Measured properties

Task: give the experimental result for Zn2Al(OH)6Sb(OH)6 (zincalstibite, P-3, 28 atoms per cell).
Answer: cell volume V 240 Å³

Q: What cell volume V has been measured for H3C3I3N2 (Pmmn, Z = 2, 295 K, diffraction)?
A: 441.1 Å³.

Q: What cell volume V has been measured for Ga3Ru (P42/mnm, 16 atoms per cell, diffraction)?
A: 281 Å³.

Q: What cell volume V has been measured for ThHg3 (P63/mmc, 8 atoms per cell, diffraction)?
A: 191.5 Å³.